Simulation summary

- CrB-type manganese monoboride: revTPSS highest magnetic moment on any atom 1.76 μ_B, μ_0M_s 1.27 T, magnitude of the spin polarization at the Fermi level 0.00 %, energy gain of the FM state over the most stable alternative spin configuration 25 meV per magnetic atom; vs experimental value: saturation moment per atom 0.77 μB (10 K, vibrating-sample magnetometry)
- YMg2Cr3S8 (yttrium magnesium chromium sulfide) [R-3m, rhombohedral]: r2SCAN highest magnetic moment on any atom 2.80 μ_B, μ_0M_s 0.00 T, energy gain of the FM state over the most stable alternative spin configuration -2 meV per magnetic atom
- Hg3Cd8RuSe12 (mercury cadmium ruthenium selenide) [P1, triclinic]: r²SCAN+rVV10 highest magnetic moment on any atom 1.25 μ_B, μ_0M_s 0.03 T
- Sr2MnO3 (strontium manganese oxide) [Pca21, orthorhombic]: r2SCAN highest magnetic moment on any atom 3.78 μ_B, μ_0M_s 0.00 T, energy gain of the FM state over the most stable alternative spin configuration -134 meV per magnetic atom
- V4C3 (vanadium carbide) [I4/mmm, tetragonal]: r2SCAN highest magnetic moment on any atom 0.46 μ_B, μ_0M_s 0.00 T, magnitude of the spin polarization at the Fermi level 0.00 %, energy gain of the FM state over the most stable alternative spin configuration -5.5 meV per magnetic atom
- Sr5Cr5O14 (strontium chromium oxide) [R-3m, rhombohedral]: r²SCAN+U highest magnetic moment on any atom 2.30 μ_B, μ_0M_s 0.00 T, magnitude of the spin polarization at the Fermi level 99 %, energy gain of the FM state over the most stable alternative spin configuration -68 meV per magnetic atom
- 2H-barium cobaltite [P63/mmc, hexagonal]: r²SCAN+U (remark: the magnetic order is undecided) highest magnetic moment on any atom 0.97 μ_B, μ_0M_s 0.18 T, energy gain of the FM state over the most stable alternative spin configuration 0.0 meV per magnetic atom; vs experimental value: ordered moment 0.53 μB (for Co, by neutron diffraction, on a powder)
- V3Si2O8 [C2, monoclinic]: r²SCAN+U highest magnetic moment on any atom 1.82 μ_B, μ_0M_s 0.00 T, energy gain of the FM state over the most stable alternative spin configuration -125 meV per magnetic atom
- NiSc2SbO6 [P-1]: r²SCAN+U+rVV10 highest magnetic moment on any atom 1.69 μ_B, μ_0M_s 0.00 T, energy gain of the FM state over the most stable alternative spin configuration -27 meV per magnetic atom
- Sc7N (scandium nitride) [Cmc21, orthorhombic]: r2SCAN (remark: the magnetic order is undecided) highest magnetic moment on any atom 0.53 μ_B, μ_0M_s 0.36 T, magnitude of the spin polarization at the Fermi level 12 %, energy gain of the FM state over the most stable alternative spin configuration 3 meV per magnetic atom
- Pb2Sc7N6 (lead scandium nitride) [P63/mmc, hexagonal]: r²SCAN+rVV10 (remark: the magnetic order is undecided) highest magnetic moment on any atom 0.10 μ_B, μ_0M_s 0.04 T, magnitude of the spin polarization at the Fermi level 12 %
- zircon-type neodymium chromate(V): r2SCAN (remark: 4f moments left out; the magnetic order is undecided) highest magnetic moment on any atom 0.76 μ_B, μ_0M_s 0.14 T, energy gain of the FM state over the most stable alternative spin configuration 0.0 meV per magnetic atom; vs experimental value: ordered moment 0.66 μB (for Cr, 2 K, powder neutron diffraction)
- CoGaNbS4 (cobalt gallium niobium sulfide) [Pm, monoclinic]: r²SCAN+rVV10 highest magnetic moment on any atom 2.10 μ_B, μ_0M_s 0.00 T, energy gain of the FM state over the most stable alternative spin configuration -132 meV per magnetic atom
- NiMnFeSb2(PO4)6 [P1, triclinic]: r²SCAN+U highest magnetic moment on any atom 4.01 μ_B, μ_0M_s 0.00 T, energy gain of the FM state over the most stable alternative spin configuration -1.3 meV per magnetic atom
- Cu6SnO8 (copper tin oxide) [Fm-3m, cubic]: r²SCAN+U highest magnetic moment on any atom 0.62 μ_B, μ_0M_s 0.00 T, energy gain of the FM state over the most stable alternative spin configuration -48 meV per magnetic atom
- NdFe12B6 (neodymium iron boride) [R-3m, rhombohedral]: r2SCAN (remark: 4f moments left out) highest magnetic moment on any atom 2.59 μ_B, μ_0M_s 1.49 T, magnitude of the spin polarization at the Fermi level 30 %, energy gain of the FM state over the most stable alternative spin configuration 100 meV per magnetic atom; vs experimental value: saturation magnetisation 1.01 T (SrNi12B6 type, metastable, 4.2 K)